Zirconium's atomic electron affinity is 0.43 eV. The atomic electron affinity of cobalt is 0.66 eV. In the gas phase, osmium has an atomic electron affinity of 1.08 eV as a free atom. The element molybdenum has an atomic electron affinity of 0.75 eV. For silver, the atomic electron affinity is 1.30 eV.